Calculated properties

Formula & Symmetry & Case & Functional & Remark & Result & measured \\
\hline
triclinic C$_{11}$H$_{16}$N$_2$O$_6$Zn & P1 & holes & r²SCAN with spin–orbit coupling & The holes are so heavy that they may hop rather than move in bands, which the calculation assumes & thermopower at 600 K for a doping level of 1e+18 cm⁻³ 750 μV K⁻¹; thermopower at 600 K for a doping level of 1e+19 cm⁻³ 552 μV K⁻¹; thermopower at 600 K for a doping level of 1e+20 cm⁻³ 353 μV K⁻¹; thermopower at 600 K for a doping level of 1e+21 cm⁻³ 149 μV K⁻¹ & - \\
rhombohedral ordered In$_{0.5}$Al$_{0.5}$N & R3m & (10$\bar{1}$0) in-plane biaxial strain of +1.5% & DFT-PBEsol & - & energy relative to the unstrained structure 5.254 meV per atom; average in-plane stress (σ$_{xx}$ + σ$_{yy}$)/2 (tensile > 0) 4.518 GPa & - \\
hexagonal Y$_2$RuIn$_3$ & P6$_3$/mmc & - & DFT-r2SCAN & - & unscreened plasma frequency 2.14 eV; √⟨v_F²⟩ 2.74 ×10⁵ m/s; λ × ρ$_0$ 30.9 ×10⁻¹⁶ Ω m²; min. plasma freq. 2.06 eV; highest plasma frequency ω$_p$ in any direction 2.19 eV; ρλ product along the best axis 30.3 ×10⁻¹⁶ Ω m² & - \\
trigonal ZrCu$_2$As$_2$ & P$\bar{3}$m1 & - & DFT-r2SCAN & - & interband ε$_2$ at 3 eV 17; interband ε$_2$ at 5 eV 8.8 & - \\
B-Ta$_2$O$_5$ & C2/c & zinc at an interstitial site ($\mathrm{Zn_{i}}$) & DD-RSH-CAM & further charges may be stable & emission FWHM at 300 K for hole capture in charge state +1 0.60 eV & - \\
Li3RuH7 & P42/mnm & - & DFT-r2SCAN & - & energy above hull (E$_{hull}$) 0.0 meV per atom; crystal binding energy relative to isolated atoms 2.87 eV per atom; mass per unit volume 2.47 g/cc & - \\
NdAlO$_3$ perovskite & R$\bar{3}$c & holes & r²SCAN with spin–orbit coupling & - & maximum PF/τ at 300 K 31 ×10¹⁰ W/(m K² s); maximum PF/τ at 600 K 56 ×10¹⁰ W/(m K² s); maximum PF/τ at 900 K 70 ×10¹⁰ W/(m K² s) & - \\
vuagnatite (CaAlSiO$_4$(OH)) & - & - & DFT-r2SCAN & - & refractive index n$_a$ (E ∥ a) 1.716; refractive index for light polarized along the b axis 1.738; index of refraction for c-polarized light 1.738 & - \\
hexagonal Mg$_2$TiTaWN$_5$ & P6$_3$mc & - & DFT-r2SCAN & - & imaginary part of the interband dielectric function averaged over 800–2500 nm 5.5; spectrally averaged (700–1350 nm) volume-normalised absorption of a small nanosphere in water 11.3 μm² per μm³; spectrally averaged (400–700 nm) volume-normalised absorption of a small nanosphere in water 15.5 μm² per μm³ & - \\
monoclinic PbIn$_2$I$_8$ & C2/m & - & r²SCAN+rVV10 & - & cell volume per atom 44.1 Å³ per atom & - \\
hexagonal CsErS$_2$ & P6$_3$/mmc & - & r²SCAN+rVV10 & - & distance between the nearest erbium and sulfur atoms 2.74 Å; distance between the nearest cesium and sulfur atoms 3.44 Å & - \\
trigonal HfTiN & P3m1 & - & DFT-PBEsol & - & cell volume per atom 13.7 Å³ per atom & - \\
tetragonal Ta$_2$Ru$_3$ & I4/mmm & - & DFT-r2SCAN & - & volume scaling exponent of the magnetic moment 2.07; bulk modulus of elasticity 249 GPa & - \\
C10H13NO2S & P-1 & - & DFT-HSE06 & - & calculated minimum direct band gap 5.06 eV; calculated band gap in the presence of spin-orbit coupling 4.97 eV & - \\
tetragonal K$_7$O$_2$ICl$_2$ & I4/mmm & - & r²SCAN+rVV10 & - & unsigned quadrupole coupling constant (QCC) of I 13.7 MHz; highest nuclear quadrupole resonance frequency of iodine 4.10 MHz; V$_{zz}$(Cl) -1.13 ×10²¹ V/m²; asymmetry parameter η of the Cl EFG tensor 0.00; unsigned quadrupole coupling constant (QCC) of Cl 2.22 MHz; highest nuclear quadrupole resonance frequency of chlorine 1.11 MHz & - \\
rhombohedral Ti$_4$GeTe$_8$ & R3m & - & r²SCAN+rVV10 & - & N(E$_F$) 0.39 per eV per atom & - \\
wurtzite InP & - & vanadium replacing indium & r²SCAN+rVV10 with HSE06 band edges & - & number of unpaired electrons in the +1 charge state 1; number of unpaired electrons in the 0 charge state 2 & - \\
orthorhombic V$_2$Ni$_5$Ru & Pbam & - & DFT-r2SCAN & - & N(E$_F$) 0.41 per eV per atom & - \\
monoclinic Yb$_2$OS$_2$ & P2$_1$/c & - & DFT-r2SCAN & - & V$_{zz}$(O) -1.22 ×10²¹ V/m²; asymmetry parameter η of the O EFG tensor 0.70; unsigned quadrupole coupling constant (QCC) of O 0.752 MHz; highest nuclear quadrupole resonance frequency of oxygen 0.209 MHz & - \\
Ba2Fe2OSe2F2 & I4/mmm & - & DFT-PBEsol & - & cell volume per atom 18.3 Å³ per atom & volume 19.08 Å³/atom (293 K, diffraction) \\
Li2MnCl4 & I-42m & - & DFT (LDA) & - & net spin moment 0.71 μB/atom & - \\
cubic IrPTe & P2$_1$3 & - & DFT (LDA) & - & ΔE$_f$ -0.57 eV per atom & - \\
Bi (01$\bar{1}$2) on ScPt$_3$ (110), coincidence cell 3 & - & - & r²SCAN+rVV10 & - & ideal work of separation 2.81 J m-2; shortest interfacial contact distance 2.73 Å; contact potential difference Φ(Bi) − Φ(ScPt$_3$) -0.759 eV & - \\
monoclinic RbTlTe$_5$ & Cm & - & r²SCAN+rVV10 shifted to the HSE06 gap & - & long-wavelength refractive index 4.17; high-frequency dielectric constant 17.4; refractive index at 589 nm 4.57; static electronic birefringence 1.487; Δn(589 nm) 2.923; optical absorption edge at 1 μm⁻¹ (direct transitions only) 0.90 eV & - \\